Computed values

r²SCAN+U gives F4 Li2 Mn1 [No. 95] an energy above hull of 34 meV/atom and a density of 3.16 g/cm³.
DFT (r2SCAN) gives Ag2 Ca5 Ga1 [No. 140] a shear modulus of 15.1 GPa, a Young's modulus of 39.4 GPa, a Poisson ratio of 0.30, a density of 3.45 g/cm³, a hydrostatic bulk modulus of 32.9 GPa and a universal anisotropy index of 0.35.
DFT (r2SCAN) gives orthorhombic GeS [No. 62] a lattice constant a of 10.832 Å, a lattice constant b of 3.589 Å and a lattice constant c of 4.550 Å. Measurements on it find a = 10.494, b = 3.642, c = 4.305 Å (orthorhombic layered, single crystal, 300 K, single-crystal XRD, on the paper's own axes).
r²SCAN+rVV10 shifted to the HSE06 gap gives In1 La5 Se8 [No. 82] a theoretical onset above band gap of 0.59 eV, an onset of direct absorption at 10 per μm of 2.01 eV, a direct absorption at 589 nm of 8.9 per μm and an efficiency of an ideal solar cell 0.5 μm thick by direct absorption of 17.5 %.
DFT (PBEsol) predicts that Cd2HgS2Te [Imm2] (-1.5% biaxial strain in the (010) plane) has a lowest optical phonon at the zone centre (negative if imaginary) of 28.32 cm⁻¹.
DFT (r2SCAN) predicts that As1 In2 Se1 [No. 166] has a formation energy of -0.42 eV per atom.
DFT (r2SCAN) gives O24 P6 Ti3 W1 [No. 146] a volume of 13.5 Å³ per atom.
r²SCAN shifted to the HSE06 gap predicts that Cu1 Mg1 O12 P3 Ti1 [No. 161] has a theoretical onset above band gap of 0.12 eV, an onset of direct absorption at 10 per μm of 2.51 eV, a direct absorption at 589 nm of 0.00 per μm and an efficiency of an ideal solar cell 0.5 μm thick by direct absorption of 13.2 %.
DFT (r2SCAN) gives Au1 Pd2 Sn2 [No. 164] a nearest neighbours (Pd–Sn) of 2.72 Å and a nearest neighbours (Pd–Au) of 2.81 Å.
DFT (r2SCAN) gives Cs1 F3 Ti1 [No. 63] a theoretical least direct gap of 1.02 eV.
DFT (PBEsol) predicts that Cd2 S2 Se3 Zn3 [No. 44] (-2.25% uniaxial strain along [010]) has a lowest optical phonon at the zone centre (negative if imaginary) of 32.43 cm⁻¹.
r²SCAN+D4 gives bismuthinite (Bi2S3) [Pnma] (remark: the highest polar mode's) a TO phonon at Γ of 306 cm⁻¹.